DFT results

IrSrO3 in R-3c, #167
functional: DFT (r2SCAN)
d ln μ/d ln V of the magnetic moment μ: 0.21
modulus of hydrostatic compression: 188 GPa
expt.: IrSrO3 (Pnma): bulk modulus 187.1 GPa

AuPt6Fe in P4/mmm, #123
functional: DFT (r2SCAN)
d ln μ/d ln V of the magnetic moment μ: 0.67
modulus of hydrostatic compression: 241 GPa

AlPdNbTi in P4mm, #99
functional: DFT (r2SCAN)
d ln μ/d ln V of the magnetic moment μ: 3.35
modulus of hydrostatic compression: 158 GPa

Zn3FeLa4 in P4/mmm, #123
functional: DFT (r2SCAN)
d ln μ/d ln V of the magnetic moment μ: 0.54
modulus of hydrostatic compression: 46.5 GPa

Ir2Ti4O in Fd-3m, #227
functional: DFT (r2SCAN)
d ln μ/d ln V of the magnetic moment μ: 3.53
modulus of hydrostatic compression: 221 GPa
expt.: bulk modulus 251.8 GPa

CaCoGa3 in C2/m
functional: DFT (r2SCAN)
d ln μ/d ln V of the magnetic moment μ: 2.83
modulus of hydrostatic compression: 80.0 GPa

V2CrRu in P4/mmm
functional: DFT (r2SCAN)
d ln μ/d ln V of the magnetic moment μ: 9.65
modulus of hydrostatic compression: 170 GPa

TiNbPt2 in P4/mmm
functional: DFT (r2SCAN)
d ln μ/d ln V of the magnetic moment μ: 0.85
modulus of hydrostatic compression: 228 GPa

Gd2AlGe6 in C2/m
functional: DFT (r2SCAN)
d ln μ/d ln V of the magnetic moment μ: 0.05
modulus of hydrostatic compression: 80.5 GPa

ordered W0.75Mo0.25Fe2 in P3m1, #156
functional: DFT (r2SCAN)
d ln μ/d ln V of the magnetic moment μ: 0.99
modulus of hydrostatic compression: 219 GPa

AlCo3 in Cmcm, #63
functional: DFT (r2SCAN)
d ln μ/d ln V of the magnetic moment μ: 0.74
modulus of hydrostatic compression: 174 GPa

MoV2Ti6 in P-1, #2
functional: DFT (r2SCAN)
d ln μ/d ln V of the magnetic moment μ: 2.72
modulus of hydrostatic compression: 119 GPa